{"formula": "barium terbium plutonium oxide BaTbPuO6", "sg": "P-31c, No. 163", "xc": "r²SCAN", "cell volume per atom [Å³/atom]": 17.7}
{"formula": "Sn4SeS3", "sg": "Pmn21", "xc": "r2SCAN+rVV10", "cell volume per atom [Å³/atom]": 26.8}
{"formula": "magnesium oxide MgO", "xc": "SCAN", "cell volume per atom [Å³/atom]": 9.2, "measured": "volume = 9.34 Å³/atom (296 K, diffraction)"}
{"formula": "Cr2GeB", "sg": "P63/mmc", "xc": "r²SCAN", "cell volume per atom [Å³/atom]": 11.6}
{"formula": "hafnium zirconium ruthenium antimonide Hf3ZrRu4Sb4", "sg": "P-43m, No. 215", "xc": "LDA", "cell volume per atom [Å³/atom]": 20.0}
{"formula": "Sc-Ga-Bi compound Sc10Ga3Bi3", "sg": "P-62m, No. 189", "xc": "r²SCAN", "cell volume per atom [Å³/atom]": 22.6}
{"formula": "Y-Cu-Ga compound YCu2Ga2", "sg": "P4/nmm, No. 129", "xc": "r²SCAN", "cell volume per atom [Å³/atom]": 16.8}
{"formula": "Li3NbO4", "sg": "I-43m", "xc": "r2SCAN+rVV10", "cell volume per atom [Å³/atom]": 9.1, "measured": "volume = 9.30 Å³/atom (295 K, diffraction)"}
{"formula": "cobalt tin niobium oxide CoSnNbO6", "sg": "P42nm, No. 102", "xc": "r2SCAN+U+rVV10", "cell volume per atom [Å³/atom]": 10.8}
{"formula": "Sn2SrCs2Se2S2", "sg": "C2/m, No. 12", "xc": "HSE06", "cell volume per atom [Å³/atom]": 34.5}
{"formula": "LaNiSb", "sg": "P63/mmc", "xc": "PET-OMat-S (machine-learned potential)", "cell volume per atom [Å³/atom]": 23.8}
{"formula": "Ca-Pd-Zn compound Ca2PdZn2", "sg": "Immm, No. 71", "xc": "r2SCAN+rVV10", "cell volume per atom [Å³/atom]": 21.4}